Simulation summary

Formula  Symmetry  Case  Method  Result  experimental value
NaCu₄As₂  R3̄m  -  r²SCAN  permittivity at 633 nm (ε1) 8.9; permittivity at 633 nm (ε2) 8.5  -
orthorhombic perovskite ScVO₃  -  under uniaxial strain of +0.5% in the [010] direction  HSE06  lattice constant a 5.423 Å; lattice constant b 7.478 Å; lattice constant c 5.042 Å; density 4.675 g/cm³; mean distance to the nearest neighbour 1.984 Å; shortest distance from O to its first shell of neighbours 1.942 Å  ScVO3 (Pnma): a = 5.401, b = 7.501, c = 5.071 Å (295 K, on the paper's own axes)
Be₂Au  Fd3̄m  with the lattice vectors of Be₂Cu  LDA  density of states within about 0.2 eV of the Fermi level 0.104 states/eV per atom  -
HfFeP  Pnma  -  r²SCAN  mean field temperature 847 K; magnon bandwidth 346 meV; fastest magnon speed 58 km/s  -